{"formula": "Li3Pt2Si", "sg": "I41/amd", "xc": "DFT (r2SCAN)", "plasma energy ħω_p [eV]": 4.75, "rms electron group velocity at E_F [×10⁵ m/s]": 6.62, "ρ·λ [×10⁻¹⁶ Ω m²]": 15.3, "smallest intraband plasma frequency [eV]": 3.59, "highest plasma frequency ω_p in any direction [eV]": 5.23, "best-axis ρλ [×10⁻¹⁶ Ω m²]": 12.9}
{"formula": "Fe3Rh2Ir3", "sg": "Pmmm", "xc": "DFT (r2SCAN)", "mean Bader effective charge Q_B of Fe [e]": 0.73, "mean Bader effective charge Q_B of Rh [e]": -0.30, "mean Bader effective charge Q_B of Ir [e]": -0.53}
{"formula": "Cu4MnTe4", "sg": "C2/m", "xc": "r²SCAN+U", "calculated band gap [eV]": 0.0}
{"formula": "cubic perovskite KMnF3(210) surface", "sg": "Pm-3m", "case": "MnF2 termination above KF, from the bulk band edges", "xc": "hybrid DFT (HSE06)", "E_vac − E_CBM [eV]": 0.6}
{"formula": "ordered BaTe0.25Se0.75", "sg": "Pmmm", "case": "CB electrons", "xc": "HSE06 with spin–orbit coupling", "(S²σ/τ)_max at T = 300 K [×10¹⁰ W/(m K² s)]": 10, "(S²σ/τ)_max at T = 600 K [×10¹⁰ W/(m K² s)]": 29, "(S²σ/τ)_max at T = 900 K [×10¹⁰ W/(m K² s)]": 51}
{"formula": "CsPrS2", "sg": "R-3m", "xc": "hybrid DFT (HSE06)", "remark": "4f levels left out", "calculated lowest direct bandgap [eV]": 3.39, "calculated band gap with SOC [eV]": 2.95}
{"formula": "m-ZrO2(110) surface", "case": "thickness t = 3.6 Å", "measured": "bulk ZrO2 (P21/c): band gap 5.5 eV", "xc": "hybrid DFT (HSE06)", "calculated band gap [eV]": 5.4}
{"formula": "CuVP2S6", "sg": "P1", "xc": "r²SCAN+rVV10", "formation energy [eV/atom]": -0.5}